DFT results

Li7BiSe2 [P63/mmc] | HSE06 | calculated least direct gap 1.56 eV | calculated band gap with spin-orbit coupling 0.93 eV
BaSrBiSbO6 [R3] | HSE06 | calculated least direct gap 3.96 eV
VF4 [P21/c] | HSE06 | calculated least direct gap 4.05 eV
LiPdGaO4 [Imma] | r²SCAN | calculated least direct gap 2.00 eV
CaMg2As2 [P-3m1] | HSE06 | calculated least direct gap 2.42 eV | calculated band gap with spin-orbit coupling 1.85 eV
Cs2CuCl4 [Pnma] | BEEF-vdW | calculated least direct gap 0.49 eV
Rb3NdTm2Te6 [C2/m] | r2SCAN+rVV10 (remark: 4f levels left out) | calculated least direct gap 2.19 eV
empressite (AgTe) | HSE06 | calculated least direct gap 0.86 eV | calculated band gap with spin-orbit coupling 0.74 eV | calculated least direct gap with spin-orbit coupling 0.74 eV [lab value: band gap 0.73 eV (orthorhombic)]
Cu3PS4 [Pmn21] | PBE0 | calculated least direct gap 3.23 eV
FrVP2S7 [C2] | HSE06 | calculated least direct gap 2.44 eV | calculated band gap with spin-orbit coupling 2.43 eV
SrTiO3 [P63/mmc] | HSE06 | calculated least direct gap 3.33 eV | calculated band gap with spin-orbit coupling 3.33 eV [lab value: SrTiO3 (Pm-3m): band gap 3.2 eV (powder, photoelectrochemical photocurrent spectrum); SrTiO3 (cubic perovskite, Pm-3m): smallest direct gap 3.75 eV]
NaGaTeO5 [C2/c] | HSE06 | calculated least direct gap 3.70 eV | calculated band gap with spin-orbit coupling 3.71 eV | calculated least direct gap with spin-orbit coupling 3.71 eV
LiCa2Mg2AlN4 [P-1] | r²SCAN | calculated least direct gap 3.16 eV
C3H10Cd2N2Se2 [Cmc21] | r2SCAN+rVV10 | calculated least direct gap 2.77 eV
α-SnSe [Pnma] | GW (G0W0@r2SCAN) | calculated least direct gap 1.52 eV | quasiparticle weight at valence top 0.77 | quasiparticle weight at conduction bottom 0.79 | calculated band gap with spin-orbit coupling 1.25 eV | calculated least direct gap with spin-orbit coupling 1.50 eV [lab value: smallest direct gap 1.07 eV (orthorhombic (GeS-type, Pnma), single crystal, 20 K, photoreflectance), band gap 0.85 eV (300 K, infrared absorption edge)]
WTe3O12 [R-3] | r2SCAN+rVV10 | calculated least direct gap 2.81 eV